{"compound": "monoclinic AgK₇Si₄O₁₂", "space_group": "#6", "method": "r2SCAN", "elastic shear modulus [GPa]": 22, "tensile modulus [GPa]": 59}
{"compound": "monoclinic RhLaKO₃", "space_group": "#12", "method": "HSE06", "theoretical Eg [eV]": 0.00}
{"compound": "orthorhombic ZrHo₂S₅", "space_group": "#62", "method": "r2SCAN", "C44 [GPa]": 52.6, "C55 [GPa]": 54.3, "C66 [GPa]": 49.3}
{"compound": "rhombohedral lanthanum aluminium oxide", "system": "Bᵢ migration, 3+ charge state", "method": "RPA+ on r²SCAN's orbitals", "remark": "this method missed its lab check", "migration barrier in the (0 0 1) plane [eV]": 1.67}
{"compound": "orthorhombic LaGaO3", "space_group": "Pnma", "method": "GW (G0W0@r²SCAN)", "theoretical Eg [eV]": 5.80, "measured": "band gap = 4.4 eV"}
{"compound": "monoclinic KH₃PO₃F", "space_group": "#14", "method": "r2SCAN", "static k value": 4.8}
{"compound": "Sr4ZnGa", "space_group": "P4/mmm", "method": "r²SCAN+rVV10", "dNN(Sr–Ga) [Å]": 3.33, "dNN(Sr–Zn) [Å]": 3.34}
{"compound": "Te2O2SeS", "space_group": "Pm", "system": "-2% biaxial strain in the (001) plane", "method": "LDA", "remark": "doubtful", "CBM effective mass [m0]": 0.27}
{"compound": "tetragonal Ir₉Hf₂Sc", "space_group": "#123", "method": "r2SCAN", "unscreened free-carrier plasma energy ħω_p [eV]": 5.69, "minimum Drude plasma frequency over polarization directions [eV]": 5.40, "position of the lowest plasmon resonance [eV]": 13.82, "−ε′/ε″ (633 nm)": 0.07, "solar-weighted absorptance of an optically thick sample [%]": 37, "T_vis of a 10 nm film [%]": 22}
{"compound": "Ba3ErSb3", "space_group": "C2/c", "method": "r²SCAN+rVV10", "CBM effective mass [m0]": 0.45}
{"compound": "rhombohedral Ni₄SrO₈", "space_group": "#166", "method": "r²SCAN+U", "energy above the convex hull [meV/atom]": 38, "density [g/cc]": 4.50}
{"compound": "CoAs2Te2O10", "space_group": "P-1", "method": "r²SCAN+U", "energy separation to the next valence band of the same spin [eV]": 0.00}
{"compound": "Cs2RbTlPd2S4", "space_group": "Cm", "system": "+2.25% shear strain between [001] and [010]", "method": "r2SCAN", "lowest optical phonon frequency at Γ (imaginary shown as negative) [cm-1]": 34.14, "mean high-frequency relative permittivity": 6.230, "zero-frequency electronic refractive index (directional average)": 2.496}
{"compound": "orthorhombic FeZrB₄", "space_group": "#55", "method": "r2SCAN", "dNN(B–B) [Å]": 1.70, "dNN(Fe–B) [Å]": 2.17, "dNN(Zr–B) [Å]": 2.50}
{"compound": "hexagonal Al₃Mo", "space_group": "#194", "system": "in the TiAl₃ lattice", "method": "r2SCAN", "theoretical Eg [eV]": 0.00, "measured": "unstrained Al3Mo (phase not stated): band gap = 0 eV (metallic, no gap)"}
{"compound": "trigonal SrBa₃Ge₂O₈", "space_group": "#164", "system": "mobile electrons", "method": "HSE06+SOC", "maximum PF/τ at 300 K [×10¹⁰ W/(m K² s)]": 2.6, "maximum PF/τ at 600 K [×10¹⁰ W/(m K² s)]": 7.1, "maximum PF/τ at 900 K [×10¹⁰ W/(m K² s)]": 13}
{"compound": "orthorhombic AlVB₄", "space_group": "#71", "method": "r2SCAN", "interband imaginary permittivity ε″ at 3 eV": 12, "interband imaginary permittivity ε″ at 5 eV": 11}
{"compound": "In(110)/Ag₂BaSnS₄(001) interface", "method": "r²SCAN+rVV10 with HSE06 band edges", "remark": "this method failed a lab check: a barrier's change between two metals on one substrate", "φBn [eV]": 0.558, "φBp [eV]": 0.763}
{"compound": "C0.967Sn0.033", "space_group": "Fd-3m", "system": "random alloy", "method": "r2SCAN", "alloy mixing energy E_mix [meV/atom]": 398.6, "mixing enthalpy interaction parameter [eV per shared site]": 12.371, "density [g/cc]": 4.16, "excess volume relative to Vegard's law [%]": 1.5}
{"compound": "tetragonal SnIr₂Hf₂", "space_group": "#127", "method": "r2SCAN", "volume per atom [A^3/atom]": 18.7}
{"compound": "Ta6VCr2Co3", "space_group": "Immm", "method": "PBEsol", "average DOS within approximately ±0.4 eV of the Fermi level [states/eV per atom]": 0.819, "spin polarization near the Fermi level [%]": 18.97, "maximum spin magnetic moment on a single atom [μB]": 0.830}
{"compound": "orthorhombic Si₂CN₄", "space_group": "#41", "system": "Ga_C center", "method": "r²SCAN with HSE06 band edges", "remark": "further charges may be stable", "E(-1/0) - E_VBM [eV]": 2.15, "E_CBM - E(-1/0) [eV]": 3.62}
{"compound": "monoclinic La₆As₃Se₂S", "space_group": "#12", "method": "r²SCAN+rVV10", "electronic DOS at the Fermi energy [per eV per atom]": 0.39}
{"compound": "hexagonal Zn₃IrCa₂", "space_group": "#194", "method": "r2SCAN", "C_abs/V of a small sphere in water (400–700 nm) [μm²/μm³]": 22, "C_abs/V of a small sphere in water (700–1350 nm) [μm²/μm³]": 5.2}
{"compound": "triclinic TiSr₄N₄", "space_group": "#2", "method": "the Bethe-Salpeter equation (on r²SCAN's bands)", "lowest singlet exciton binding energy from the Bethe–Salpeter equation [eV]": 0.228, "energy of the lowest singlet exciton relative to the lowest triplet [meV]": 26.8, "first bright exciton's oscillator strength in its most strongly absorbed polarisation [per nm³]": 1.6, "total oscillator strength per unit volume of the lowest-energy bright exciton [per nm³]": 0.54, "energy spacing from the lowest singlet exciton (S1) to the first nondark one [meV]": 0.000, "splitting between the lowest singlet and the lowest bright exciton [meV]": 78}
{"compound": "orthorhombic Ta₂MgS₄", "space_group": "#44", "method": "r²SCAN+SOC", "remark": "The undoped crystal's own electrons and holes change the coefficient by 10 μV/K or more up to 10¹⁸ per cm³ at 300 K, up to 10¹⁹ at 600 K and up to 10²⁰ at 900 K, and the second set's often at heavier doping and lower temperature too. Those values, of which some even have their sign reversed, hang on the gap, and on giving electrons and holes the same relaxation time. r2SCAN usually makes a gap too narrow. HSE06 gives these bands a gap of 0.48 eV", "intrinsic Seebeck coefficient along the a axis at 300 K [μV K⁻¹]": -108, "intrinsic Seebeck coefficient along the a axis at 600 K [μV K⁻¹]": -66, "intrinsic Seebeck coefficient along the a axis at 900 K [μV K⁻¹]": -33, "thermopower S (undoped, b direction, 300 K) [μV K⁻¹]": -45, "thermopower S (undoped, b direction, 600 K) [μV K⁻¹]": -59, "thermopower S (undoped, b direction, 900 K) [μV K⁻¹]": -57}
{"compound": "cubic Rh₂CdO₄", "space_group": "#227", "method": "r²SCAN, on the structure from r²SCANh, of the electrons alone, at long wavelengths", "n (r²SCAN)": 2.728, "r2SCAN birefringence": 0.000}
{"compound": "orthorhombic CuBiSrS₃", "space_group": "#63", "method": "r2SCAN", "remark": "without LO-TO splitting", "top zone-centre optical mode [cm-1]": 272}
{"compound": "orthorhombic YGe₃", "space_group": "#63", "system": "(111) slab", "method": "r2SCAN", "surface energy σ [J/m²]": 0.98}
{"compound": "rhombohedral Mo₂NiBaO₈", "space_group": "#148", "system": "at T = 300 K", "method": "r²SCAN+U", "a-axis lattice thermal conductivity [W m-1 K-1]": 1.9, "phonon thermal conductivity along b [W m-1 K-1]": 1.9, "lattice thermal conductivity along the c axis [W m-1 K-1]": 1.3}
{"compound": "Dy2MgGe2", "space_group": "P4/mbm", "system": "(110) surface, ending in half a plane of Mg over Dy", "method": "r2SCAN", "isotropic surface stress f (tensile positive) [N/m]": 0.9}
{"compound": "amorphous Ni59Ti25Nb9Zr7", "method": "r2SCAN", "remark": "a learned potential made the glass", "300 K resistivity by the Kubo-Greenwood (KG) method [μΩ·cm]": 186}